Q: What does r2SCAN + spin-orbit coupling give for p-type transport in F$_{4}$LiO$_{2}$Re [P-42$_{1}$m, tetragonal] (remark: The holes are so heavy that they may hop rather than move in bands, which the calculation assumes)?
A: The Seebeck coefficient α for a doping density of 1e+18/cm³ at 600 K is 864 μV K⁻¹, the Seebeck coefficient α for a doping density of 1e+19/cm³ at 600 K is 665 μV K⁻¹, the Seebeck coefficient α for a doping density of 1e+20/cm³ at 600 K is 466 μV K⁻¹ and the Seebeck coefficient α for a doping density of 1e+21/cm³ at 600 K is 265 μV K⁻¹.

Q: What does r2SCAN shifted to the HSE06 gap give for the actinium osmium oxide Ac$_{2}$OsO$_{6}$ [P2$_{1}$/c, monoclinic]?
A: The theoretical onset–gap separation (E$_{onset}$ − E$_{gap}$) is 0.08 eV, the photon energy hν at the 10 per micron onset of direct absorption is 1.67 eV, the direct contribution to the absorption coefficient at 589 nm is 0.19 per μm and the maximum theoretical PV efficiency for a 0.5-micrometer-thick absorber (direct absorption only) is 20.4 %.

Task: estimate the DFT (r2SCAN) result for CuZnSi4O10 [P4/ncc].
Answer: energy separation to the next valence band of the same spin 0.00 eV

Task: estimate the DFT (r2SCAN) result for Ge$_{2}$O$_{7}$SrTi [C2, monoclinic] (T/K = 300).
Answer: lattice thermal conductivity κ$_{L}$ of an individual 100 nm crystallite along the a axis 2.9 W/(m K), intragranular κ$_{lat}$ along the b axis (grain size 100 nm) 2.1 W/(m K) and lattice thermal conductivity κ$_{L}$ of an individual 100 nm crystallite along the c axis 3.2 W/(m K)

Q: What does DFT (r2SCAN) give for antiperovskite BiCa$_{3}$N?
A: The cell volume per atom is 23.3 Å3/atom.
Experimentally, it has a volume of 23.36 Å³/atom (diffraction).

Task: estimate the r2SCAN+U result for K2NiSnO4 [C2].
Answer: hole effective mass at 2 degrees from the direction perpendicular to the ab plane 1.3 m₀, hole effective mass m$_{h}$* at 2° from [100] 5.7 m₀ and hole effective mass along the b axis 7.7 m₀

Q: What does hybrid DFT (HSE06) give for Ru$_{4}$Rh$_{2}$NiAl$_{7}$ intermetallic [C2/m, monoclinic]?
A: The cell volume per atom is 12.9 Å3/atom.

Q: What does DFT (r2SCAN) give for gadolinium pyrosilicate (Gd$_{2}$Si$_{2}$O$_{7}$) [C2/m, monoclinic]?
A: The energy above the hull (EAH) is 9 meV/atom, the E$_{coh}$ is 6.82 eV atom⁻¹ and the volumetric mass density is 5.41 g cm⁻³.
In experiments on Gd2Si2O7 (Pna21), the density is 5.33 g/cm³ (directly measured density).

Q: What does r2SCAN with HSE06 band edges give for Si vacancy in AgCuCdSiS4 [I-4]?
A: The number of unpaired spins in charge state +2 is 0.00, the number of unpaired spins in charge state -1 is 1 and the number of unpaired spins in charge state -3 is 1.

Q: What does PET-OMAD-S (machine-learned potential) give for C$_{2}$MgSiTi$_{4}$ [P-6m2, hexagonal]?
A: The cell volume per atom is 13.8 Å3/atom.

Task: estimate the DFT (PBEsol) result for magnesium orthogermanate (Mg$_{2}$GeO$_{4}$) [P-3m1, trigonal].
Answer: elastic modulus C$_{33}$ 325.9 GPa, elastic modulus C$_{44}$ 63.76 GPa, Poisson's ratio (Voigt–Reuss–Hill average) 0.266, polycrystalline longitudinal sound velocity 7.081 km/s, transverse elastic wave velocity in the polycrystal 3.997 km/s and elastic Debye temperature θ$_{D}$ 595.0 K
When Mg2GeO4 (Pnma) is measured, the transverse speed of sound is 4.22 km/s (polycrystal, 98.3% dense, 293 K, ultrasonic). When Mg2GeO4 (olivine structure, Pnma) is measured, the longitudinal speed of sound is 7.31 km/s (polycrystal, bulk density 4.038 g/cm3).

Q: What does r2SCAN+rVV10 give for Cl$_{8}$CsH$_{2}$I [P-1, triclinic]?
A: The ⟨V$_{Bader}$⟩(Cs) is 36.8 Å3, the ⟨V$_{Bader}$⟩(H) is 3.9 Å3, the ⟨V$_{Bader}$⟩(I) is 16.9 Å3 and the ⟨V$_{Bader}$⟩(Cl) is 31.2 Å3.

Q: What does r2SCAN with HSE06 band edges give for oxygen-site nitrogen (N$_\text{O}$) in tetragonal strontium molybdate (under the most favorable growth conditions for the defect) (remark: further charges may be stable)?
A: The formation energy (E$_{F}$ = E$_{g}$/2) is 2.47 eV.

Task: estimate the r2SCAN+rVV10 result for As$_{3}$La$_{6}$S$_{2}$Sb [C2/m, monoclinic].
Answer: resistivity–mean free path product along the worst axis 29.4 ×10⁻¹⁶ Ω m²

Q: What does r2SCAN+rVV10 shifted to the HSE06 gap give for LuRbS$_{4}$Si [Pnma, orthorhombic]?
A: The photon energy hν at the 1 per micron onset of direct absorption is 4.13 eV, the theoretical onset–gap separation (E$_{onset}$ − E$_{gap}$) is 0.48 eV, the photon energy hν at the 10 per micron onset of direct absorption is 4.63 eV, the direct contribution to the absorption coefficient at 589 nm is 0.00 per μm and the maximum theoretical PV efficiency for a 0.5-micrometer-thick absorber (direct absorption only) is 0.0 %.

Task: estimate the DFT (r2SCAN) result for the calcium tungsten indium arsenide Ca$_{3}$WInAs$_{5}$ [Cm, monoclinic].
Answer: E$_{f}$ -0.76 eV atom⁻¹

Q: What does hybrid DFT (HSE06) give for La on Pb's site in β-PbO [Pbcm]?
A: The E(1+/0) - E$_{VBM}$ is 2.96 eV and the E$_{CBM}$ - E(1+/0) is 0.00 eV.

Task: estimate the DFT (r2SCAN) result for orthorhombic perovskite O$_{3}$RhSm (T/K = 300).
Answer: phonon frequency below which 50% of the heat is carried 69 1/cm and phonon frequency below which 90% of the heat is carried 212 1/cm

Task: estimate the DFT (r2SCAN) result for the (010) surface of MnPt$_{5}$ intermetallic [Cmmm, orthorhombic] (11.7-Å-thick slab).
Answer: electron work function 5.48 eV

Task: estimate the DFT (r2SCAN) result for the lanthanum rhodium tin boride La$_{2}$Rh$_{5}$SnB$_{2}$ [P4/mbm, tetragonal].
Answer: interband ε$_{2}$ at 3 eV 15 and interband ε$_{2}$ at 5 eV 14

Task: estimate the r2SCAN+rVV10 result for Cs2TiPo3 [Cmcm].
Answer: principal component of the electric field gradient at the cesium site 6.15 ×10²¹ V/m², Cs-site field-gradient asymmetry parameter 0.51, absolute value of the nuclear quadrupole coupling constant of cesium 0.510 MHz, position of the highest-frequency peak in the cesium NQR spectrum 0.106 MHz, principal component of the electric field gradient at the titanium site -1.34 ×10²¹ V/m² and Ti-site field-gradient asymmetry parameter 0.51

Task: estimate the DFT (r2SCAN) result for MgFeAl2 [Cmcm].
Answer: E$_{f}$ -0.01 eV atom⁻¹

Task: estimate the hybrid DFT (HSE06) result for TiCoIrAl intermetallic [Pmmm, orthorhombic] (remark: doubtful: it includes the strain energy of another functional's geometry).
Answer: E$_{f}$ -0.93 eV atom⁻¹

Q: What does rVV10 give for S$_{3}$Se$_{5}$Sn$_{3}$Ti [P3m1, trigonal]?
A: The E$_{f}$ is -0.55 eV atom⁻¹.